Calculated properties

DFT-r2SCAN run on PtSe (101) in P42/mmc, no. 131, terminated by Se over 2 Pt finished: surface energy = 0.74 J/m2
DFT-r2SCAN run on Li2ZnGeF6 in R3, no. 146 finished: electron effective mass m* = 0.88 m₀
DFT-r2SCAN run on SmVO4 in I41/amd (remark: without LO-TO splitting) finished: ω_max(Γ) = 906 1/cm; vs observed: highest zone-centre phonon 877 cm⁻¹ (Raman)
AM05 run on MoAu3 in I4/mmm (remark: doubtful: it includes the strain energy of another functional's geometry) finished: enthalpy of formation = 0.35 eV/atom
r2SCAN+rVV10 with HSE06 band edges run on SnO2(110)/Ca5P3O12F(11-20) junction finished: valence band offset E_v(SnO2) − E_v(Ca5P3O12F) = 0.37 eV, conduction band offset E_c(SnO2) − E_c(Ca5P3O12F) = -4.33 eV
r2SCAN and r2SCAN+rVV10 run on Ag2HgSiSe3S in Cm, no. 8 (remark: signs depend on the cell's orientation) finished: linear electro-optic coefficient r33 = 1.30 pm/V, linear electro-optic coefficient r62 = -0.94 pm/V, linear electro-optic coefficient r42 = -0.75 pm/V, linear electro-optic coefficient r21 = -0.11 pm/V
DFT-PBEsol run on Mg10N4SeS3 in P1, no. 1 finished: min. optical phonon freq. at Γ (imag. as negative) = 89.71 1/cm
DFT-r2SCAN run on ScAl2Si2 in P-3m1, no. 164 finished: bulk modulus B = 87 GPa
DFT-r2SCAN run on Sr2IrPt3Si4 in P-4m2, no. 115 finished: DOS(E_F) = 0.35 per eV per atom
r2SCAN with spin–orbit coupling run on BiP3O9 in P21/c, electrons finished: thermopower at 900 K for a doping level of 1e+18 cm⁻³ = -776 μV/K, thermopower at 900 K for a doping level of 1e+19 cm⁻³ = -577 μV/K, thermopower at 900 K for a doping level of 1e+20 cm⁻³ = -378 μV/K, thermopower at 900 K for a doping level of 1e+21 cm⁻³ = -178 μV/K
DFT-r2SCAN run on Y6SnSe3S2 in C2/m, no. 12 finished: elastic stiffness C44 = 80.0 GPa, elastic stiffness C55 = 39.6 GPa, elastic stiffness C66 = 32.3 GPa, elastic stiffness C15 = 21.1 GPa, elastic stiffness C25 = -10.6 GPa, elastic stiffness C35 = -10.1 GPa
DFT-r2SCAN run on Hf6MnPt2 in Amm2 finished: PDOS(E_F) of hafnium 5d orbitals per eV per atom of Hf = 1.03, PDOS(E_F) of manganese 3d orbitals per eV per atom of Mn = 0.74, PDOS(E_F) of platinum 5d orbitals per eV per atom of Pt = 0.22
DFT-r2SCAN run on Sc8Ni2Zn in C2/m, no. 12 finished: calculated VBM–CBM gap = 0.00 eV
r2SCAN shifted to the HSE06 gap run on KEr2CuS4 in Cmcm, no. 63 (remark: 4f levels left out) finished: calculated E_onset − E_g = 0.40 eV, E_onset (direct absorption, α = 10/μm) = 3.80 eV, coefficient of direct absorption for 589 nm light = 0.00 per μm, photovoltaic efficiency limit of a 0.5 μm film from direct optical transitions = 9.4 %
r2SCAN+rVV10 run on C5H7N3S in P21/c, no. 14 finished: electron effective mass m* = 3.30 m₀
r2SCAN with HSE06 band edges run on antifluorite Mg2Sn in Fm-3m, In on Sn's site, in the growth that favours it most (remark: further charges may be stable) finished: defect formation energy at the valence band maximum (q = -1) = 0.37 eV
DFT-r2SCAN run on MoRu3 in P63/mmc, no. 194 finished: electric field gradient (EFG) V_zz at molybdenum nuclei = -3.32 ×10²¹ V/m², η of the EFG at Mo = 0.00, magnitude of C_Q(Mo) = 1.77 MHz, highest Mo NQR frequency = 0.530 MHz, electric field gradient (EFG) V_zz at ruthenium nuclei = -1.89 ×10²¹ V/m², η of the EFG at Ru = 0.27
r2SCAN+rVV10 run on Ag2RhSiSe5 in C2/m, no. 12 finished: calculated minimum direct energy gap = 0.88 eV
DD-RSH-CAM run on ilmenite-type zinc metagermanate, in the unit cell of ZnTiO3 finished: calculated minimum direct energy gap = 5.531 eV
DFT-HSE06 run on Ca3NbN3 in Cmcm, neutral Ca vacancy (4-fold site), 28-atom cell (remark: doubtful) finished: total spin moment per cell = 0.000 Bohr magnetons
DFT-HSE06 run on alpha-quartz silicon(IV) oxide in P3221, no. 154, aluminum–boron complex (Al_{Si}–B_{Si}) (remark: the host may rearrange around Al_Si–B_Si(0)) finished: acceptor ionization energy (−1/0) = 2.01 eV, charge-state transition level (−1/0) under the CBM = 5.77 eV
DFT-r2SCAN run on HfPdAs in I4/mmm, no. 139 finished: wavelength of the reflectance dip = 660 nm, reflectivity at the bottom of the spectral dip = 46 %
AM05 run on W2Al2S5O3 in Imm2, no. 44 finished: enthalpy of formation = -1.20 eV/atom
DFT-r2SCAN run on Ce2S3 in Pnma finished: density of states N(E) averaged over approximately E_F ± 0.4 eV = 0.583 states/eV per atom, spin polarization near the Fermi level = 87.05 %, maximum site-projected spin moment = 0.923 Bohr magnetons